wurtzite BeO in P63mc
functional: HSE06@PBE
calculated band gap E$_{g}$: 9.60 eV
observed: band gap 10.5 eV (wurtzite, approximate value)

YCo$_{3}$B$_{2}$ in P6/mmm
functional: WC
electronic DOS in a window of about ±0.4 eV centered on the Fermi energy: 0.640 states/eV per atom

Sn$_{3}$S$_{2}$Te$_{3}$Se, nanosheet
functional: PBE+D3
remark: doubtful: it includes the strain energy of another functional's geometry
formation energy from the elements: -0.15 eV/atom

Hf$_{2}$Co$_{17}$ in R$\bar{3}$m
functional: r2SCAN
density: 9.94 g/cm3
E$_{coh}$: 4.97 eV/atom
density of states at the Fermi level: 0.70 per eV per atom

TaI$_{4}$Br in C2/m
functional: optB86b-vdW
volume per atom: 37.7 Å^3/atom

AgCuAl$_{2}$ in P3m1
functional: revPBE+D3(BJ)
remark: doubtful
electronic DOS in a window of about ±0.2 eV centered on the Fermi energy: 0.270 states/eV per atom

FeCoIr$_{2}$ in P2/m
functional: r2SCAN
density: 15.87 g/cm3
energy relative to competing phases: 57 meV/atom
E$_{coh}$: 5.97 eV/atom
density of states at the Fermi level: 0.84 per eV per atom

rock-salt CdS in Fm-3m
functional: r2SCAN
formation energy from the elements: -0.73 eV/atom
observed: CdS (greenockite, P63mc): formation enthalpy -149.6 kJ/mol, or -0.7753 eV/atom

LiInO2 in I41/amd, +3.6% biaxial strain in the (001) plane, other dimensions held
functional: LDA
calculated direct band gap: 2.176 eV

BaS2 in C2/c
functional: HSE06
volume per atom: 29.7 Å^3/atom
observed: volume 29.04 Å³/atom (diffraction)

RbKCu$_{2}$H$_{4}$ in C2
functional: HSE06
calculated band gap E$_{g}$: 2.48 eV

CuHgSI in Pna21
functional: r²SCAN+rVV10
formation energy from the elements: -0.27 eV/atom